Table 2. First electron affinity of some elements
Element	EA (eV)
gallium	0.30
phosphorus	0.75
thallium	0.32
nickel	1.16